Calculated properties

evGW@r2SCAN predicts that BiTeS2 in C2 has a theoretical smallest direct gap of 1.289 eV.
HSE06 gives In4GaPAs4 in Imm2 a theoretical smallest direct gap of 0.578 eV.
HSE06 gives triclinic Fe4Sb4Se3S in P1 (at p = 20 GPa) a theoretical smallest direct gap of 1.708 eV.
r2SCAN+D3(BJ) gives trigonal ordered GaTe0.25S0.75 in P3m1 (under biaxial strain of -2.25% in the (0001) plane) a theoretical smallest direct gap of 0.576 eV.
optB88-vdW gives MgSnO3 in P21/m (-1.5% biaxial strain in the (001) plane) a theoretical smallest direct gap of 1.519 eV.
PBEsol+D3 gives tetragonal ordered Mg0.5Zn0.5O in P4/mmm (at p = 10 GPa) a theoretical smallest direct gap of 3.467 eV. When Mg0.5Zn0.5O (alloy, P63mc) is measured, the band gap is 4.5 eV (film).
r2SCAN+D3(BJ) predicts that orthorhombic ordered In0.5Ga0.5Se in Pmm2 has a theoretical smallest direct gap of 1.059 eV.
HSE06+D3 gives triclinic CaSb2F12 in P-1 a theoretical smallest direct gap of 7.399 eV.
HSE06 predicts that orthorhombic ordered Sc0.75Ga0.25N in Cmmm (constrained to the Sc3InN4 lattice) has a theoretical smallest direct gap of 1.671 eV.
HSE06 predicts that rhombohedral Ga2Sr3O6 in R-3c has a theoretical smallest direct gap of 4.075 eV.
HSE06 gives rhombohedral diyttrium trisulfide in R-3c a theoretical smallest direct gap of 3.693 eV. As measured, Y2S3 (monoclinic, P21/m) has a band gap of 2.58 eV.
evGW@r2SCAN gives ScInAl2N4 in C2/m (+0.8% biaxial strain in the (100) plane) a theoretical smallest direct gap of 3.937 eV.